| crystal | space group | functional | remark | heat of formation [eV/atom] | lab value |
|---|---|---|---|---|---|
| MnFe₂Ga₃ intermetallic | Cmmm | r²SCAN | - | -0.15 | - |
| Zr₃GeO₈ | I4̄2m | r²SCAN | - | -3.27 | - |
| CsKPb₂As₂ (cesium potassium lead arsenide) | P3m1 | HSE | doubtful: it includes the strain energy of another functional's geometry | -0.39 | - |
| rock-salt LaSb | Fm-3m | GGA-PBE | - | -1.27 | formation enthalpy -261.1 kJ/mol (300 K, direct-reaction isoperibol calorimetry) |